rhombohedral La3MoO6 (R-3) by r2SCAN+U => max. atomic-sphere spin moment ms 1.86 μ_B
hexagonal Zn(0001) on a tetragonal Si3Ge(210) [diamond structure (310)] substrate by r2SCAN+rVV10 (remark: this method failed a lab check: work of separation) => interfacial work of separation 1.36 J/m²
2H delafossite AgAlO2(10-10) by the study of adsorption in HSE06+D4 (starting from r2SCAN's structures) => adsorption energy of hydrogen from HSE06 with the D4 dispersion correction 0.547 eV
cubic Sr4Fe3MoO12 (Im-3m) by r2SCAN+U => principal component of the electric field gradient at the molybdenum site -2.21 ×10²¹ V/m², electric field gradient asymmetry η at the molybdenum nucleus 0.00, magnitude of the Mo quadrupole coupling constant 1.18 MHz, highest-frequency Mo NQR line 0.353 MHz
trigonal Pt2InSe3 (P-3m1) by r²SCAN => DOS at EF 0.23 per eV per atom
rhombohedral BiTiS2 (R-3m) by r²SCAN => C_abs/V of a small sphere in water (400–700 nm) 24 μm²/μm³, C_abs/V of a small sphere in water (700–1350 nm) 8.9 μm²/μm³
orthorhombic TiMnSb(010) (Pnma), slab thickness = 7.6 Å by r²SCAN (remark: doubtful) => magnetic moment per atom 0.67 μB/atom
monoclinic K2CaP2O7 (P2_1/c) by r²SCAN => hole effective mass along the b axis 3.2 m_e, valence-band hole effective mass at an angle of 11° to a 3.7 m_e, hole effective mass at 11 degrees from the direction perpendicular to the ab plane 12 m_e
orthorhombic Ca2Pt4Ge3 (Cmce) by r²SCAN => reflectance at 450 nm 42 %, reflectance at 550 nm 53 %, reflectance at 633 nm 59 %, reflectance at 650 nm 60 %
triclinic VMo2S4 (P-1) by PBEsol+DMFT => max. long-lived d moment (PM state) 2.065 μ_B, largest unscreened (instantaneous) d-shell local moment 2.527 μ_B
orthorhombic KLi2As (Pmmn) by HSE => calculated bandgap energy 1.37 eV
monoclinic Li6VSbO8 (P2) by LAK => me* 3.05 m_e
cubic Ag3TaTe4 (P-43m) by r2SCAN+rVV10 => formation energy relative to the convex hull 0.0 meV per atom, cohesive energy 3.70 eV per atom, density ρ 6.57 g/cm3, SOC-corrected formation energy -0.209 eV per atom
NaPd6InO8 (Pm-3) by HSE => calculated minimum direct band gap 0.57 eV, bandgap calculated with spin–orbit coupling (SOC) 0.49 eV, calculated Eg^dir (with SOC) 0.49 eV
rock-salt InP (Fm-3m) by vdW-DF-C09 (remark: without LO-TO splitting) => top zone-centre optical mode 172 cm⁻¹ [expt.: InP (zinc blende, F-43m): highest zone-centre phonon = 305 cm⁻¹ (single crystal, 300 K, Raman scattering)]
junction between AlAs0.5Sb0.5 and GaAs0.6875Sb0.3125, coherently strained to (001)-oriented InP by HSE06 with spin–orbit coupling => CBO (second layer relative to the first layer) -0.542 eV, VBO (first layer relative to the second layer) -0.396 eV, calculated bandgap of the first layer 1.566 eV, calculated bandgap of the second layer 0.628 eV
monoclinic InGaZnO4 (P2/m), F_{i}–Si_{Ga}, ordered alloy phase by HSE (remark: Si_Ga–F_i(+2) can rearrange into a lower defect; Si_Ga–F_i can rearrange into a lower defect; the host may rearrange around Si_Ga–F_i(+2); F_i(+1) can rearrange into a lower defect; F_i can rearrange into a lower defect) => binding energy Eb for Si_{Ga} (q = +1) + F_{i} (q = +1) → (Si_{Ga}–F_{i}) (q = +2) (isolated defects minus complex) -0.27 eV
junction between LaLuO3 and BaSnO3, coherently strained to (001)-oriented BaSnO3 by a dielectric-dependent hybrid with spin–orbit coupling => VBO (first layer relative to the second layer) 0.879 eV, calculated bandgap of the first layer 6.608 eV, calculated bandgap of the second layer 3.031 eV
PaVI6 (P-31m) by HSE => calculated minimum direct band gap 2.47 eV
monoclinic Pb5Si4C3 (Pm) by r²SCAN => density ρ 7.084 g/cm3, mean nearest-neighbour (NN) spacing 2.106 angstrom, lattice constant a 7.332 angstrom, unit cell dimension b 3.930 angstrom, c lattice constant 9.641 angstrom, β (conventional cell) 92.11 deg
YRuB2 (Pnma) by r²SCAN => reflectance at 450 nm 42 %, reflectance at 550 nm 51 %, reflectance at 633 nm 52 %, reflectance at 650 nm 52 %
tetragonal CaZr4Ir5 (P4/mmm) by r²SCAN => free-carrier plasma frequency 4.64 eV, Fermi velocity vF (rms) 4.98 ×10⁵ m/s, λ × ρ0 11.9 ×10⁻¹⁶ Ω m², lowest Drude plasma frequency 4.18 eV, ωp,max 4.86 eV, ρλ along the most favorable axis 10.5 ×10⁻¹⁶ Ω m²
melt-quenched amorphous Si-Al-B-O (cation ratio Si:Al:B = 60:27:13) by r2SCAN with HSE06's shift (remark: a learned potential made the glass) => calculated Eg (Tauc) 6.971 eV, n (λ = 633 nm) 1.509
rhombohedral Mg2Zn3SSe4 (R3m), (10-10) plane strained biaxially by -0.8% by PET-OMat-S (machine-learned potential) => frequency of the lowest Γ-point optical mode (negative values denote imaginary frequencies) 35.01 cm⁻¹
ZrTiPd (P4/nmm) by MACE-MPA-0 (machine-learned potential) => E_f -0.46 eV per atom
tetragonal Bi2Mn2O7 (I-42d) by r2SCAN+U (remark: with spin-orbit coupling) => energy above the convex hull of competing phases 51 meV per atom
monoclinic Tl3YAc2Te6 (C2/m) by r2SCAN+rVV10 => formation energy relative to the convex hull 25 meV per atom, cohesive energy 4.13 eV per atom, density ρ 7.03 g/cm3, SOC-corrected formation energy -1.251 eV per atom
tetragonal Ba2Sc2O5 (P4/mmm), under 6 GPa by HSE (remark: without LO-TO splitting) => top zone-centre optical mode 783 cm⁻¹
hexagonal SrAuSn (P-6m2) by r²SCAN => principal component of the electric field gradient at the strontium site -0.08 ×10²¹ V/m², electric field gradient asymmetry η at the strontium nucleus 0.00, magnitude of the Sr quadrupole coupling constant 0.592 MHz, highest-frequency Sr NQR line 0.099 MHz, principal component of the electric field gradient at the tin site 14.9 ×10²¹ V/m², electric field gradient asymmetry η at the tin nucleus 0.00
monoclinic La3Co4Zn2 (C2/m) by r²SCAN => Bader partial charge averaged over La sites 1.17 e, Bader partial charge averaged over Co sites -0.66 e, Bader partial charge averaged over Zn sites -0.44 e
monoclinic SnMoS4 (Cm) by r2SCAN+rVV10 => E_f -0.48 eV per atom
melt-quenched amorphous germanium-selenium (15 at.% Ge and 85 at.% Se) by r2SCAN+rVV10 (remark: a learned potential made the glass) => average Born dynamical charge of germanium 2.39 e, average Born dynamical charge of selenium -0.42 e